{"compound": "tetragonal I4Li2Pd", "space_group": "No. 87", "method": "r2SCAN+rVV10", "density [g/cm³]": 4.66, "energy relative to competing phases [meV atom⁻¹]": 72, "atomisation energy per atom [eV per atom]": 2.75}
{"compound": "cubic Cl6Cs2NaV", "space_group": "No. 225", "method": "PBEsol", "electronic DOS in a window of about ±0.2 eV centered on the Fermi energy [states/eV per atom]": 0.746, "spin polarization ratio near the Fermi energy [%]": 100, "maximum local spin moment [μ_B]": 1.836}
{"compound": "rhombohedral ordered Sn0.25Si0.75", "space_group": "No. 166", "system": "neutral Si-site vacancy (VSi) (next to 1 Si and 3 Sn), 32-atom supercell, Sn-rich conditions", "method": "PET-OMat-S (machine-learned potential)", "defect formation enthalpy ΔHf [eV]": 1.35}
{"compound": "LiLuF4", "space_group": "I4/mcm", "method": "r²SCAN", "magnetization M [μB per atom]": 0.00}
{"compound": "NaCl-type calcium selenide", "method": "PBEsol", "static relative permittivity": 12.0, "experiment": "static permittivity = 7.8"}
{"compound": "hexagonal AuCSc", "space_group": "No. 186", "method": "PBEsol", "calculated band-gap energy [eV]": 0.42}
{"compound": "tetragonal Co4LaNi5Zn4", "space_group": "No. 140", "method": "r²SCAN", "remark": "the magnetic order is undecided", "max. atomic moment [μ_B]": 1.80, "magnetization [T]": 0.47, "absolute DOS spin polarization at EF [%]": 47, "lowest energy among non-FM spin configurations, referenced to FM [meV per magnetic atom]": 2.1}
{"compound": "orthorhombic MoSi4Ti", "space_group": "No. 38", "system": "biaxially strained by +2.4% in the (100) plane, cell otherwise fixed", "method": "PBEsol", "remark": "doubtful", "E(ε) − E(0) [meV atom⁻¹]": 14.07}
{"compound": "rhombohedral CuNb6TiZr2", "space_group": "No. 166", "method": "r²SCAN", "magnetization M [μB per atom]": 0.00}
{"compound": "orthorhombic ClCr2F5", "space_group": "No. 31", "method": "r2SCAN+U", "magnetization M [μB per atom]": 0.00}
{"compound": "tetragonal GaLaSi", "space_group": "No. 109", "method": "r²SCAN", "volume per atom [Å³/atom]": 22.5}
{"compound": "tetragonal CuLiSe", "space_group": "No. 129", "method": "r²SCAN", "formation enthalpy [eV per atom]": -0.72}
{"compound": "rhombohedral CNNaS", "space_group": "No. 160", "method": "RPBE", "volume per atom [Å³/atom]": 22.5, "experiment": "CNNaS (Pnma): volume = 19.36 Å³/atom (diffraction)"}
{"compound": "hexagonal AuSiSr", "space_group": "No. 187", "method": "PBEsol with the coupling to phonons", "Sommerfeld coefficient [mJ/(mol K²)]": 5.57}
{"compound": "trigonal AsBiCaSrZn", "space_group": "No. 156", "method": "HSE06", "magnetization M [μB per atom]": 0.00}
{"compound": "monoclinic LaLiSb2", "space_group": "No. 11", "method": "r²SCAN", "energy relative to competing phases [meV atom⁻¹]": -38, "total density of states (TDOS) at EF [per eV per atom]": 0.12}
{"compound": "tetragonal SrZnO2 (strontium zinc oxide)", "space_group": "No. 122", "method": "r²SCAN", "density [g/cm³]": 5.40, "energy relative to competing phases [meV atom⁻¹]": 97, "atomisation energy per atom [eV per atom]": 4.46}
{"compound": "orthorhombic CuHfKS3", "space_group": "No. 63", "method": "r2SCAN+rVV10", "density [g/cm³]": 5.01, "energy relative to competing phases [meV atom⁻¹]": -91, "atomisation energy per atom [eV per atom]": 4.98}
{"compound": "orthorhombic CoCuLi2O4", "space_group": "No. 74", "method": "derived from harmonic phonons (r2SCAN+U, with PBEsol+U's Born charges)", "r2SCAN+U lattice heat capacity per unit volume at 298 K in the harmonic approximation [MJ/(m³·K)]": 3.70}
{"compound": "titanium dioxide(B)", "space_group": "No. 12", "method": "HSE06", "calculated smallest valence-to-conduction band gap at the same k-point [eV]": 4.403, "experiment": "TiO2 (anatase, I41/amd): smallest direct gap = 3.5 eV"}
{"compound": "trigonal CN4Nb4W", "space_group": "No. 156", "system": "S dopant on a N site (SN) (site 2 of 4), 1 in every 16 substituted", "method": "PBEsol", "substitution energy E_sub [eV]": 2.43}
{"compound": "cubic AsLiTe2", "space_group": "No. 227", "method": "r2SCAN, averaged at 300 K", "average hole effective mass [m0]": 0.37}
{"compound": "δ2-molybdenum mononitride", "method": "r²SCAN", "density [g/cm³]": 9.12, "energy relative to competing phases [meV atom⁻¹]": 62, "total density of states (TDOS) at EF [per eV per atom]": 0.46, "experiment": "MoN (hexagonal): density = 9.2 g/cm³ (298 K)"}
{"compound": "S2Se2SnV", "system": "2D sheet, uniaxial strain of -0.75% in the sheet plane, transverse to the shortest primitive vector", "method": "MACE-MPA-0 (machine-learned potential)", "E(ε) − E(0) [meV atom⁻¹]": 0.331, "uniaxial stress (tension positive) [N/m]": -0.372}